{"formula": "CaNiTi2O6", "sg": "C2/c", "xc": "HSE06 hybrid DFT", "calculated direct band gap [eV]": 4.34}
{"formula": "In₃AlSb₄", "sg": "I4̄2m", "case": "aluminum vacancy, under the most favorable growth conditions for the defect", "xc": "r2SCAN+rVV10 with HSE06 band edges", "energy of defect formation with the Fermi level at the gap centre [eV]": 1.98}
{"formula": "rhombohedral Ba₂BiTaO₆", "xc": "AM05", "⟨ε_∞⟩": 5.621, "directionally averaged long-wavelength refractive index": 2.371, "optical birefringence (extraordinary minus ordinary)": -0.022}
{"formula": "Mg₄CuGa", "sg": "I422", "xc": "DFT (PBEsol)", "ΔH_f [eV per atom]": -0.11}
{"formula": "CsRbNa2S2", "sg": "P4mm", "xc": "DFT (PBEsol)", "calculated minimum direct energy gap [eV]": 2.474}
{"formula": "baddeleyite-type HfO₂", "case": "complex of nitrogen on the oxygen site and lithium in an interstitial position", "xc": "HSE06 hybrid DFT", "remark": "N_O–Li_i(+5) may not be converged", "complex binding energy for N_O•••• + Liᵢ• → (N_O–Liᵢ)••••• (positive means attraction) [eV]": -0.37}
{"formula": "Ni2Ge(BO3)2", "sg": "R-3", "xc": "r2SCAN+U+rVV10", "remark": "has imaginary modes", "wavenumber of the most imaginary phonon mode [cm^-1]": -112, "high-frequency edge of the phonon DOS [cm^-1]": 1313, "highest Γ-point LO phonon wavenumber [cm^-1]": 1313}
{"formula": "HfRuIrIn", "sg": "F4̄3m", "xc": "PBEsol + spin-orbit coupling", "resistivity temperature coefficient α at 300 K [% per K]": 0.36, "ρ(77 K) [μΩ-cm]": 2.3, "electrical resistivity ρ at 300 K of a 8 nm wire oriented along the most favourable of the three axes [μΩ-cm]": 100, "current-weighted electron mean free path at 300 K [nm]": 66, "τ_Drude (300 K) [fs]": 110, "Wiedemann–Franz estimate of κ_e at T = 300 K [W/m·K]": 50}
{"formula": "Ag₂BeSiSe₄", "sg": "I4̄", "xc": "the study of doping limits (r2SCAN, against HSE06's band edges)", "E_CBM − E_pin for n-type doping [eV]": 1.15, "p-type doping limit above the VBM [eV]": 0.04}
{"formula": "Ta₄NiCo", "sg": "I422", "case": "+1% uniaxial strain parallel to [001]", "xc": "DFT-LDA", "volume per atom [Å³ per atom]": 14.9}
{"formula": "MgTi₂Pt₂", "sg": "P4/mbm", "xc": "r2SCAN meta-GGA", "volume-specific absorption cross-section σ_abs/V of a small sphere in H₂O (400–700 nm) [μm²/μm³]": 17, "volume-specific absorption cross-section σ_abs/V of a small sphere in H₂O (700–1350 nm) [μm²/μm³]": 4.7}
{"formula": "Sc₃AsS", "sg": "Pnma", "xc": "r2SCAN meta-GGA", "d ln M/d ln V": 1.22, "bulk modulus of elasticity [GPa]": 87.4}
{"formula": "α-GaN", "case": "complex of iron on the gallium site and hydrogen in an interstitial position", "xc": "r2SCAN meta-GGA", "complex binding energy for Fe_Ga× + Hᵢ• → (Fe_Ga–Hᵢ)• (positive means attraction) [eV]": 0.29, "complex binding energy for Fe_Ga′ + Hᵢ• → (Fe_Ga–Hᵢ)× (positive means attraction) [eV]": 1.77}
{"formula": "C₁₂H₂₈N₄O₂P₂", "sg": "P1̄", "xc": "r2SCAN+rVV10", "average QTAIM charge of C [e]": 0.10, "average QTAIM charge of H [e]": 0.04, "average QTAIM charge of P [e]": 3.53, "average QTAIM charge of O [e]": -1.53, "average QTAIM charge of N [e]": -1.58}
{"formula": "MgMoO₄", "sg": "P2/c", "xc": "r2SCAN meta-GGA", "energy separation between the two highest valence bands [eV]": 0.00}
{"formula": "Ca₃ZnON₂", "sg": "P4/mmm", "xc": "r2SCAN meta-GGA", "mean polar LO phonon energy [meV]": 58}
{"formula": "Ba3ZnP2O", "sg": "P4/mmm", "xc": "MS-B86bl", "m_h* (harmonic average over directions) [m0]": 0.412}
{"formula": "In₄SiS₄", "sg": "Cc", "xc": "r2SCAN meta-GGA", "refractive index with the optical electric field at polar angle 69° from the z-axis and azimuthal angle 180° from the x-axis": 3.122, "refractive index with the optical electric field at polar angle 21° from the z-axis and azimuthal angle 0° from the x-axis": 3.286, "refractive index for polarisation parallel to the b-axis": 3.617}
{"formula": "SrCa₂Al₂N₄", "sg": "Cc", "xc": "an estimate of Ce³⁺'s light (PBEsol ΔSCF and a learned potential's force constants, scaled to measurement)", "predicted energy of the 5d–4f luminescence of Ce³⁺ [eV]": 1.65}
{"formula": "beta-Ca₂SiO₄", "sg": "P2₁/c", "case": "manganese on the calcium site, Wyckoff position 4e (0.02, 0.0, 0.3), at the chemical potential limit most favorable to the defect", "xc": "r2SCAN with HSE06 band edges", "remark": "further charges may be stable", "defect formation energy of the +2 charge state for E_F at the valence band edge [eV]": -1.96, "defect formation energy of the -1 charge state for E_F at the valence band edge [eV]": 7.17, "defect formation energy of the -2 charge state for E_F at the valence band edge [eV]": 13.53, "defect formation energy of the -3 charge state for E_F at the valence band edge [eV]": 19.64}
{"formula": "Ca₈InN₄", "sg": "I4/m", "xc": "r2SCAN meta-GGA", "volume per atom [Å³ per atom]": 21.5}
{"formula": "Sr2Te3O8", "sg": "C2/c", "xc": "r2SCAN meta-GGA", "bulk modulus K [GPa]": 19}
{"formula": "BaGa₂GeSe₆", "sg": "P1", "case": "T/K = 300", "xc": "r2SCAN+rVV10", "third- to second-order force ratio F_3/F_2 in percent at classical thermal displacements": 18, "100 × τ_4ph⁻¹/τ_total⁻¹ for heat-carrying modes": 13, "wave-like tunneling share of κ_L in percent": 15}
{"formula": "RbK₂GaSb₂", "sg": "Ibam", "xc": "r2SCAN+rVV10", "Rb-site V_zz [×10²¹ V/m²]": -7.75, "Rb-site field-gradient asymmetry parameter": 0.22, "abs(C_Q) for Rb [MHz]": 25.0, "position of the highest-frequency peak in the rubidium NQR spectrum [MHz]": 12.6, "K-site V_zz [×10²¹ V/m²]": -2.49, "K-site field-gradient asymmetry parameter": 0.27}